## La(In2Ni)3 (Pmmn, Z = 2)
Measured results
cell volume V: 402.5 Å³, or 20.12 Å³ per atom